Simulation summary

In8Ga7MoF32 (Pm); DFT-r2SCAN (remark: the magnetic order is undecided); largest atomic moment 1.65 μB; magnetisation 0.05 T; lead of parallel spins over the best other order 0.0 meV per magnetic atom
Ni3GeO6 (R3); r2SCAN+U; largest atomic moment 1.66 μB; magnetisation 0.50 T; lead of parallel spins over the best other order 2 meV per magnetic atom
Ba2Sr2Ni8V7MoO32 (P1); r2SCAN+U; largest atomic moment 1.82 μB; lead of parallel spins over the best other order -39 meV per magnetic atom
EuTiCr3As5 (P63mc); DFT-r2SCAN; largest atomic moment 6.80 μB; magnetisation 0.60 T; size of the spin polarisation at Fermi level 30 %; lead of parallel spins over the best other order -43 meV per magnetic atom
double perovskite Ba2FeReO6; DFT-r2SCAN; largest atomic moment 3.72 μB; magnetisation 0.27 T; size of the spin polarisation at Fermi level 100 %; lead of parallel spins over the best other order 58 meV per magnetic atom; vs measured: saturation moment per atom 0.3 μB (ordered double perovskite, high-field magnetization)